Computed values

LaYCo2CSi2 (space group Cm, #8) / GGA-PBEsol / average volume per atom 16 Å³/atom
CsBa2SnS4Cl (space group P21/c) / revPBE / average volume per atom 34 Å³/atom; vs experiment: volume 30.44 Å³/atom (153 K, diffraction)
La4InSbS9 (space group P41212) / B3LYP (remark: it relaxed far from the starting structure) / average volume per atom 27 Å³/atom; vs experiment: volume 24.90 Å³/atom (293 K, diffraction)
Ti2CuPd5 (space group I4/mmm, #139), ε_biax = -2.4% in the (001) plane / EAM (force field) / average volume per atom 15 Å³/atom